crystal, symmetry, case, method, remark, result, expt.
Rb2ZrAt6, Fm-3m, -, r2SCAN+rVV10, -, convex hull distance ΔE_hull 0.0 meV/atom; calculated density 6.17 g cm⁻³; formation energy per atom including spin-orbit coupling -1.020 eV atom⁻¹, -
ordered CaMgGe0.5Si0.5, P4mm, temperature: 600 K, r2SCAN meta-GGA, -, median phonon mean free path for heat conduction 12 nm; v_median of heat-carrying phonons 3.2 km/s; median lifetime of heat-carrying phonons 3.6 ps, -
BiGeTe3, P-31m, "O_Te defect, at the chemical potential limit most favorable to the defect", r2SCAN+rVV10 with HSE06 band edges, further charges may be stable, energy of defect formation with the Fermi level at the gap centre 1.54 eV, -
SrCaIrSi, R3m, -, r2SCAN+rVV10, -, DOS(EF) 0.85 per eV per atom, -
TaNiGe, P4/nmm, -, r2SCAN meta-GGA, -, Fermi-level density of states g(EF) in the presence of SOC 0.41 per eV per atom, -
C4H8N10O2, P-1, -, r2SCAN+rVV10, -, energy separation ΔE to the next valence band 0.11 eV, -
SrMgB2O5, P21/c, temperature: 600 K, r2SCAN meta-GGA, -, phonon frequency at 50% of cumulative κ_lat (grain size 100 nm) 66 cm^-1; phonon frequency at 90% of cumulative κ_lat (grain size 100 nm) 333 cm^-1, -
cesium potassium uranium oxide (CsKU2O7), P4/mmm, -, r2SCAN meta-GGA, -, uranium 5f occupation number per atom 2.5; occupied U 5f band center relative to the valence band maximum -2.16 eV; oxygen 2p occupation number per atom 4.6; occupied O 2p band center relative to the valence band maximum -2.31 eV, -
Sc-Al compound Sc3Al, P63/mmc, pH: 7, "a Pourbaix diagram (r2SCAN, with tabulated energies of ions and oxides)", -, "energy above the Pourbaix hull at pH = 7 and E = 1.23 V 8.84 eV atom⁻¹; proportion of atoms other than O and H forming aqueous or gaseous species at 1.23 V and pH 7 0.00 %; volume of O-bearing solid corrosion products normalized to the volume of material consumed (pH 7, 1.23 V) 1.6", -
sodium uranium sulfide (NaUS3), P21/m, -, r2SCAN+rVV10, -, convex hull distance ΔE_hull 132 meV/atom; cohesive energy Ec 4.72 eV atom⁻¹; calculated density 4.55 g cm⁻³; formation energy per atom including spin-orbit coupling -1.465 eV atom⁻¹, -
strontium palladium antimonide (Sr2Pd6Sb), C2/m, -, r2SCAN meta-GGA, -, strontium electric field gradient (Vzz) 1.52 ×10²¹ V/m²; electric field gradient asymmetry η at the strontium nucleus 0.01; absolute value of eQV_zz/h at the strontium nucleus 11.2 MHz; frequency of the uppermost Sr NQR line 1.87 MHz; antimony electric field gradient (Vzz) -8.02 ×10²¹ V/m²; electric field gradient asymmetry η at the antimony nucleus 0.70, -
barium strontium arsenide (BaSr8As6), R-3, -, r2SCAN+rVV10, -, absolute value of eQV_zz/h at the arsenic nucleus 15.5 MHz; frequency of the uppermost As NQR line 7.84 MHz, -
Y-Al compound YAl2, P63/mmc, -, r2SCAN meta-GGA, -, "Drude plasma frequency 3.93 eV; √⟨v_F²⟩ 4.54 ×10⁵ m/s; product of resistivity and mean free path 15.8 ×10⁻¹⁶ Ω m²; ωp,min 3.73 eV; maximum plasma frequency 4.32 eV; figure of merit ρλ along the optimal transport axis 14.0 ×10⁻¹⁶ Ω m²", -
Zr2WO4(PO4)2, Pbcn, interstitial H, r2SCAN with HSE06 band edges, -, free-to-bound emission linewidth at 300 K (hole capture in charge state 0) 0.88 eV, -
lanthanum platinum germanide (La3Pt8Ge3), C2/m, -, r2SCAN meta-GGA, -, elastic stiffness constant C46 9.4 GPa, -
ordered Ba0.5Sr0.5Se0.5Te0.5, R3m, -, r2SCAN meta-GGA, -, hole effective mass (harmonic mean over directions) 0.480 m0, -
Al(100)/AgYTe2(001) junction, -, -, r2SCAN+rVV10, -, shortest film–substrate distance 2.83 Å; interface dipole Δ 0.13 eV, -
Ni-Cu compound NiCu3, Pmmm, -, r2SCAN meta-GGA, -, bulk resistivity at room temperature 2.9 μΩ-cm, "Cu0.75Ni0.25 (alloy, Fm-3m): resistivity = 30.6 μΩ cm (polycrystal, 293 K, annealed, nominal composition)"
Ti-W compound TiW, I4/mmm, -, r2SCAN meta-GGA, -, Fermi-level density of states g(EF) in the presence of SOC 1.26 per eV per atom; atomization energy per atom with SOC 6.10 eV atom⁻¹, -
barium platinum gold antimonide (BaPtAuSb2), P21/m, -, r2SCAN+rVV10, -, theoretical band-gap energy (incl. SOC) 0.00 eV, -
silver gold zinc oxide (Ag3AuZn2O8), P-1, -, MACE-MPA-0 (machine-learned potential), -, bulk modulus 91 GPa, -
In3Al8AsP12, P1, -, DD-RSH-CAM with spin-orbit coupling, -, theoretical E_gap 0.76 eV, -
La-Sc-Cu compound LaSc2Cu6, P6/mmm, -, r2SCAN meta-GGA, -, absolute value of eQV_zz/h at the scandium nucleus 10.1 MHz; frequency of the uppermost Sc NQR line 2.16 MHz; copper electric field gradient (Vzz) 5.50 ×10²¹ V/m²; electric field gradient asymmetry η at the copper nucleus 0.85; absolute value of eQV_zz/h at the copper nucleus 29.3 MHz; frequency of the uppermost Cu NQR line 16.3 MHz, -
nickel silicide (Ni3Si), I4/mmm, -, r2SCAN meta-GGA, -, formation energy -0.39 eV atom⁻¹, Ni3Si (Pm-3m): formation enthalpy = -149 kJ/mol (298 K)